{"compound": "NiCo2Fe", "space_group": "P4/mmm", "method": "r²SCAN", "plasma frequency [eV]": 7.21, "rms Fermi velocity [×10⁵ m/s]": 5.55, "resistivity times mean free path [×10⁻¹⁶ Ω m²]": 6.69, "lowest plasma frequency [eV]": 6.98, "highest plasma frequency [eV]": 7.64, "resistivity times mean free path along best axis [×10⁻¹⁶ Ω m²]": 5.30}
{"compound": "Hf3AlN(001)/Sr3P4(110) interface", "method": "r2SCAN+rVV10", "shortest distance across [Å]": 2.52, "interface dipole [eV]": 1.95}
{"compound": "Ce3Si6N11", "space_group": "P4bm", "method": "r²SCAN", "magnetisation [T]": 0.14}
{"compound": "HfSi4C3Ge2", "space_group": "Imm2", "method": "rev-vdW-DF2", "calculated band gap [eV]": 0.00}
{"compound": "AuCs3HF", "space_group": "P21/m", "method": "r2SCAN+rVV10", "electrons per atom (filled shells, F 2p)": 5.8, "band centre from the valence band top (filled shells, F 2p) [eV]": -2.86}
{"compound": "Sn4CuPt3La2", "space_group": "P-4m2", "method": "r²SCAN", "electrons per atom (filled shells, La 5d)": 2.1, "band centre from the Fermi level (filled shells, La 5d) [eV]": -2.35, "electrons per atom (filled shells, La 4f)": 0.2, "band centre from the Fermi level (filled shells, La 4f) [eV]": -1.74, "electrons per atom (filled shells, Pt 5d)": 9.0, "band centre from the Fermi level (filled shells, Pt 5d) [eV]": -3.62}
{"compound": "PtSe2", "space_group": "R-3m", "system": "hole-type charge carriers", "method": "r2SCAN + spin-orbit coupling", "remark": "The undoped crystal's own electrons and holes change the coefficient by 10 μV/K or more up to 10¹⁹ per cm³ at 600 K and up to 10²⁰ at 900 K, and the second set's often at heavier doping and lower temperature too. Those values, of which some even have their sign reversed, hang on the gap, and on giving electrons and holes the same relaxation time. r2SCAN usually makes a gap too narrow. HSE06 gives these bands a gap of 0.76 eV", "highest power factor over relaxation time (300 K) [×10¹⁰ W/(m K² s)]": 12, "highest power factor over relaxation time (600 K) [×10¹⁰ W/(m K² s)]": 30, "highest power factor over relaxation time (900 K) [×10¹⁰ W/(m K² s)]": 48}
{"compound": "amorphous Hf0.7Lu0.3O0.74N0.74", "method": "r2SCAN+rVV10", "remark": "a learned potential made the glass", "harmonic heat capacity (100 K) [J/(g K)]": 0.111, "harmonic heat capacity (150 K) [J/(g K)]": 0.157, "harmonic heat capacity (200 K) [J/(g K)]": 0.193, "harmonic heat capacity (250 K) [J/(g K)]": 0.220, "harmonic heat capacity (300 K) [J/(g K)]": 0.239, "harmonic heat capacity (400 K) [J/(g K)]": 0.264}
{"compound": "D022 InPd3", "method": "HSE12s", "calculated band gap [eV]": 0.00}
{"compound": "I4/mmm In(110) on C2/m HgCdO2(100)", "method": "r2SCAN+rVV10 with HSE06 band edges", "remark": "this method failed a lab check: a barrier's change between two metals on one substrate", "electron barrier [eV]": -0.0688, "hole barrier [eV]": 1.92}
{"compound": "RuFeTi6", "space_group": "I4/mmm", "method": "r²SCAN", "resistivity times mean free path along worst axis [×10⁻¹⁶ Ω m²]": 18.8}
{"compound": "ZrSiP2", "space_group": "Pm", "method": "r²SCAN", "field gradient Vzz (Zr) [×10²¹ V/m²]": 4.54, "field gradient's asymmetry (Zr)": 0.22, "quadrupole coupling size (Zr) [MHz]": 19.3, "highest NQR line (Zr) [MHz]": 5.74, "field gradient Vzz (Si) [×10²¹ V/m²]": -3.75, "field gradient's asymmetry (Si)": 0.28}
{"compound": "Mo8Ti", "space_group": "I4/mmm", "system": "neutral Mo vacancy (next to 6 Mo and 2 Ti), 27-site supercell, μ_Ti at the Ti-rich limit", "method": "GGA-PBEsol", "remark": "doubtful", "formation energy [eV]": 3.51}
{"compound": "double perovskite IrZnNd2O6", "experimental value": "ordered moment = 2.4 μB (monoclinic double perovskite, for Nd, 4 K, neutron powder diffraction)", "method": "r²SCAN", "remark": "4f moments left out", "largest atomic moment [μB]": 0.45, "magnetisation [T]": 0.00, "lead of parallel spins over the best other order [meV per magnetic atom]": -3}
{"compound": "Sn3Ti4Sc2C3", "space_group": "C2/c", "method": "r²SCAN", "formation energy [eV/atom]": -0.80}
{"compound": "Ir2FeSr2", "space_group": "Immm", "method": "r2SCAN + spin-orbit coupling", "magnetic anisotropy constant [MJ/m³]": 2.90, "magnetic anisotropy energy [meV per magnetic atom]": 2.0}
{"compound": "AlNi9Si2", "space_group": "P4/mmm", "method": "r²SCAN", "elastic constant (C11) [GPa]": 336, "elastic constant (C12) [GPa]": 171, "elastic constant (C13) [GPa]": 173, "elastic constant (C33) [GPa]": 336, "elastic constant (C44) [GPa]": 145, "elastic constant (C66) [GPa]": 146}
{"compound": "R3m GeTe(11-20) on F-43m ScNiBi(110)", "method": "r2SCAN+rVV10 with HSE06 band edges", "conduction offset (film less substrate) [eV]": 0.08}
{"compound": "SnPdY", "space_group": "P-62m", "method": "r²SCAN", "volume [Å³/atom]": 21.8}
{"compound": "OsUBa2O8", "space_group": "P-1", "method": "r²SCAN", "electrons per atom (filled shells, Os 5d)": 5.1, "band centre from the valence band top (filled shells, Os 5d) [eV]": -5.29, "electrons per atom (filled shells, O 2p)": 4.8, "band centre from the valence band top (filled shells, O 2p) [eV]": -3.46}
{"compound": "Nb3LaO9", "space_group": "P21/m", "system": "(001)-oriented surface, outermost layer 2 O, subsurface La, from the bulk band edges", "method": "HSE", "surface ionization energy [eV]": 7.30}
{"compound": "La4SnSi3", "space_group": "Cm", "method": "r²SCAN", "shear modulus [GPa]": 41.9, "Young's modulus [GPa]": 103, "Poisson ratio": 0.23, "density [g/cm³]": 5.74, "hydrostatic bulk modulus [GPa]": 63.5, "universal anisotropy index": 0.37}
{"compound": "beta-PtO2", "system": "O self-interstitial, at the chemical potentials of the host's decomposition phases", "method": "r2SCAN with HSE06 band edges", "formation energy with Fermi level in mid gap [eV]": 3.86}
{"compound": "WY2Ba3O9", "space_group": "Immm", "method": "HSE", "electronic permittivity": 4.08, "refractive index": 2.02, "birefringence": 0.001, "reflectance below the gap": 0.114, "electronic polarisability [Å³ per formula unit]": 28.2}
{"compound": "ordered NbW1.5Mo0.5", "space_group": "Imma", "method": "r²SCAN", "interband ε2 (3 eV)": 21, "interband ε2 (5 eV)": 26}
{"compound": "Rh6IrZn", "space_group": "C2/m", "method": "r²SCAN", "interband ε2 (0.5 eV)": 238, "interband ε2 (0.75 eV)": 160, "interband ε2 (1 eV)": 123, "interband ε2 (1.25 eV)": 88, "interband ε2 (1.5 eV)": 64, "interband ε2 (2 eV)": 32}
{"compound": "Co5V4As5", "space_group": "I-4", "method": "HSE", "calculated band gap [eV]": 1.65}
{"compound": "Al2Ag2MgCa", "space_group": "P-3m1", "method": "r²SCAN", "quadrupole coupling size (Al) [MHz]": 8.15, "highest NQR line (Al) [MHz]": 2.45}
{"compound": "Ge_Si at the C49-TiSi2(131)/Si(111) interface", "system": "1.3 x 10^14 cm^-2", "method": "r²SCAN", "remark": "an idealized interface; this method failed its lab check", "energy relative to the main interface site (in place of Si, in the interior of Si) [eV]": 0.07, "energy relative to the main interface site (in place of Si, in the sixth atomic layer of Si) [eV]": 0.06, "energy relative to the main interface site (in place of Si, in the third atomic layer of Si) [eV]": 0.03, "energy relative to the main interface site (in place of Si, in the first atomic layer of Si) [eV]": 0.00, "energy relative to the main interface site (in place of Si, in the first atomic layer of C49-TiSi2) [eV]": 0.03, "energy relative to the main interface site (in place of Si, in the interior of C49-TiSi2) [eV]": 0.37}
{"compound": "VRbH2Cl8", "space_group": "P-1", "method": "r2SCAN + spin-orbit coupling", "valence spin splitting [meV]": 0.00, "valence spin splitting coefficient α [eV Å]": 0.00, "conduction spin splitting [meV]": 0.00, "conduction spin splitting coefficient α [eV Å]": 0.00}
{"compound": "In2Ir2Mg3", "space_group": "R-3m", "method": "r²SCAN", "bulk modulus [GPa]": 102}
{"compound": "Y4Te3Se4", "space_group": "C2/m", "method": "r2SCAN + spin-orbit coupling", "undoped Seebeck coefficient (best conducting, 900 K) [μV/K]": -852, "undoped Seebeck coefficient (second, 900 K) [μV/K]": 723, "undoped Seebeck coefficient (third, 900 K) [μV/K]": 493}